First-principles data

crystal  symmetry  case  theory  remark  result  lab value
monoclinic Hf₂Zr₃Se₄Te₆  Cm, #8  -4.5% [100] uniaxial strain  MGGAC  -  D(E) averaged from about 0.4 eV below to about 0.4 eV above EF 0.149 states/eV per atom  -
orthorhombic Ni₂InTe  Pbcm, #57  -  PBEsol  -  D(E) averaged from about 0.4 eV below to about 0.4 eV above EF 0.587 states/eV per atom; isotropic shear modulus μ (Hill approximation) 46.73 GPa; aggregate Young's modulus Y (VRH) 123.7 GPa; isotropic Poisson ratio (VRH) 0.324; polycrystalline longitudinal sound velocity 4.524 km s⁻¹; polycrystalline shear wave velocity 2.309 km s⁻¹  -
hexagonal Sc₄SeS₃  P6₃/mmc, #194  neutral Sc vacancy (next to 3 S and 3 Se), simulation box of 48 atoms  r2SCAN  -  D(E) averaged from about 0.4 eV below to about 0.4 eV above EF 0.443 states/eV per atom  -
rhombohedral Y₈PtSe₃S₄  R-3m, #166  neutral Se antisite on the S site (site 1 of 2), simulation box of 64 atoms  PBEsol  -  D(E) averaged from about 0.4 eV below to about 0.4 eV above EF 0.469 states/eV per atom  -
rhombohedral Au₃AgZn₄  R-3m, #166  -  PBEsol  -  D(E) averaged from about 0.4 eV below to about 0.4 eV above EF 0.239 states/eV per atom  -
tetragonal diiron boride  I4/mcm, #140  -  r2SCAN+rVV10  -  D(E) averaged from about 0.4 eV below to about 0.4 eV above EF 0.462 states/eV per atom; spin polarization near the Fermi level -44.22 %; maximum local spin moment 2.495 μB  ordered moment 1.9 μB (tetragonal CuAl2-type, for Fe)
trigonal CaMg₂Hf₉O₃  P-3m1, #164  -  r2SCAN  -  D(E) averaged from about 0.4 eV below to about 0.4 eV above EF 0.601 states/eV per atom  -
tetragonal MoCoNi₂  I4/mmm, #139  neutral H at an interstitial site, simulation box of 36 atoms  PBEsol  -  D(E) averaged from about 0.4 eV below to about 0.4 eV above EF 1.002 states/eV per atom  -
tetragonal Zr₄GaB  P4/mcc, #124  with the lattice vectors of Ta₄GaB  r2SCAN  doubtful: the average over energy may be far from the value at the Fermi level itself, and can even change the other way  D(E) averaged from about 0.4 eV below to about 0.4 eV above EF 0.785 states/eV per atom  -
Ni2Au3CuSn6  P-31c  at 8 GPa  PBEsol  -  D(E) averaged from about 0.4 eV below to about 0.4 eV above EF 0.358 states/eV per atom  -
hexagonal LaIr₂In₉  P6/mmm, #191  -  PBEsol  -  D(E) averaged from about 0.4 eV below to about 0.4 eV above EF 0.433 states/eV per atom  -
rhombohedral BaSrRhGe  R3m, #160  neutral N at an interstitial site, simulation box of 28 atoms  r2SCAN+SOC  -  D(E) averaged from about 0.4 eV below to about 0.4 eV above EF 0.859 states/eV per atom  -
DyCuOSe  P4/nmm  -  PBEsol  -  D(E) averaged from about 0.4 eV below to about 0.4 eV above EF 1.592 states/eV per atom; spin polarization near the Fermi level -93.44 %; maximum local spin moment 4.754 μB  -
tetragonal TaNbRu₆  I4/mmm, #139  Pb-on-Ta substitution, 1 of 4 replaced  HSE06  -  D(E) averaged from about 0.4 eV below to about 0.4 eV above EF 0.845 states/eV per atom  -
orthorhombic V₅Pd  Cmmm, #65  -  HSE06  -  D(E) averaged from about 0.4 eV below to about 0.4 eV above EF 0.675 states/eV per atom  -
cubic CmO₂  Fm-3m, #225  In-on-Cm substitution, 1 of 8 replaced  r2SCAN  doubtful  D(E) averaged from about 0.4 eV below to about 0.4 eV above EF 0.560 states/eV per atom; spin polarization near the Fermi level 99.98 %  -
BaY2Se3  P-3m1  P3m1 order with 17% unlike pairs  LDA  -  D(E) averaged from about 0.4 eV below to about 0.4 eV above EF 0.401 states/eV per atom  -
orthorhombic Be₈HfTa₃  Fmmm, #69  -  PBEsol  -  D(E) averaged from about 0.4 eV below to about 0.4 eV above EF 0.355 states/eV per atom  -
tetragonal ZrMnPt₂  P4/mmm, #123  neutral Mn antisite on the Pt site, simulation box of 32 atoms  PBEsol  -  D(E) averaged from about 0.4 eV below to about 0.4 eV above EF 0.636 states/eV per atom; spin polarization near the Fermi level -63.88 %; total spin magnetic moment of the cell 25.88 μB; maximum local spin moment 3.078 μB  -
GdCuCd  P31m  -  r2SCAN  -  D(E) averaged from about 0.4 eV below to about 0.4 eV above EF 0.656 states/eV per atom; spin polarization near the Fermi level 8.61 %; maximum local spin moment 7.291 μB  -
Hf6VCN6  I4/mmm  -  EV93  -  D(E) averaged from about 0.4 eV below to about 0.4 eV above EF 0.380 states/eV per atom  -
tetragonal La₃ScZn₄  P4/mmm, #123  -  r2SCAN  -  D(E) averaged from about 0.4 eV below to about 0.4 eV above EF 0.921 states/eV per atom  -
orthorhombic Sc₃CoAg₂  Cmmm, #65  -  MS-B86bl  -  D(E) averaged from about 0.4 eV below to about 0.4 eV above EF 0.721 states/eV per atom  -
TaIr3O8  R-3  -  MS0  -  D(E) averaged from about 0.4 eV below to about 0.4 eV above EF 0.397 states/eV per atom  -